Computed values

At the LDA level, BaSrTiSnO6 [P4mm, No. 99] (1 + 1 superlattice) shows a volume of 13 A^3/atom. At the GGA-PBEsol level, TiAgAl2 [P4/mmm] shows a volume of 16 A^3/atom. At the r²SCAN level, Pb(BH4)2 [Pa-3, No. 205] shows a volume of 9 A^3/atom. According to GGA-PBE, NbSiAs [P4/nmm, No. 129] (-1.2% biaxial strain in the (001) plane) has a volume of 16 A^3/atom. As measured, unstrained NbSiAs (P4/nmm) has a volume of 16.04 Å³/atom (diffraction). At the r²SCAN level, Th4Pa3Ru3 [P6_3mc, No. 186] shows a volume of 25 A^3/atom. According to r²SCAN, fluorite-type PtSn2 [Fm-3m] (+3% uniaxial strain along [111]) has a volume of 23 A^3/atom. As measured, unstrained PtSn2 (Fm-3m) has a volume of 22.19 Å³/atom (diffraction). According to LDA, YGaN2 [P-4m2] has a volume of 14 A^3/atom. At the AM05 level, Ni2C [I4/mcm, No. 140] shows a volume of 8 A^3/atom. At the r²SCAN+U level, MnF4 [I4/mmm, No. 139] shows a volume of 12 A^3/atom. At the r²SCANh level, Rb2MoO4 [R3m, No. 160] shows a volume of 24 A^3/atom. Experiment gives Rb2MoO4 (C2/m) a volume of 20.24 Å³/atom (diffraction). According to r²SCAN, BaRuH8 [I-4m2, No. 119] has a volume of 10 A^3/atom. According to optB88-vdW, rocksalt TiB has a volume of 12 A^3/atom. When TiB (Pnma) is measured, the volume is 10.67 Å³/atom (diffraction). At the r²SCAN level, Pt5AlP [P4/mmm] shows a volume of 15 A^3/atom. According to r²SCAN, Nb3Co2Rh4B6 [P1, No. 1] has a volume of 11 A^3/atom. At the GGA-PBEsol level, NaAlSi [F-43m, No. 216] shows a volume of 20 A^3/atom. Experimentally, NaAlSi (P4/nmm) has a volume of 21.03 Å³/atom (diffraction). At the HSE06 level, Mg7H12F2 [P2/m, No. 10] shows a volume of 10 A^3/atom. At the GGA-PBE level, Mg2PtCuIn2 [C2, No. 5] shows a volume of 19 A^3/atom. According to GGA-PBE, SrPt [Cmcm, No. 63] has a volume of 27 A^3/atom. At the r²SCAN level, Ca4TiN4 [P-1, No. 2] shows a volume of 16 A^3/atom. Experimentally, it has a volume of 15.77 Å³/atom (diffraction). At the r²SCAN+U level, K2Fe2O(AsO4)2 [P-1, No. 2] shows a volume of 14 A^3/atom. At the r²SCAN+rVV10 level, OsAl2 [I4/mmm] shows a volume of 14 A^3/atom. At the GGA-PBEsol level, Sc2InGaN4 [Cmmm, No. 65] shows a volume of 11 A^3/atom. According to GGA-PBE, YCoIn5 [P4/mmm] has a volume of 23 A^3/atom. According to r²SCAN+rVV10, Li6SiAs [P4/mmm] has a volume of 14 A^3/atom. According to r²SCAN+rVV10, Rb4Ga4Sn19 [P-43n, No. 218] has a volume of 32 A^3/atom. At the AM05 level, Ag2Ga3 [P-3m1, No. 164] shows a volume of 18 A^3/atom. At the r²SCAN level, 2H-TaSe2 [P6_3/mmc, No. 194] shows a volume of 23 A^3/atom. In experiments on it, the volume is 21.58 Å³/atom (diffraction). At the r²SCAN level, CsKHg2F6 [P6_3/mmc, No. 194] shows a volume of 20 A^3/atom. At the PET-OMAD-S (machine-learned potential) level, Hf3AlB8 [P6/mmm, No. 191] shows a volume of 9 A^3/atom. According to r²SCAN, Hf2Ta3C3N2 [I4/mmm] has a volume of 11 A^3/atom. According to r²SCAN, HfCuAl [Cmcm, No. 63] has a volume of 16 A^3/atom. According to GGA-PBE, Ni3Pt2Be2 [I4/mmm] has a volume of 11 A^3/atom.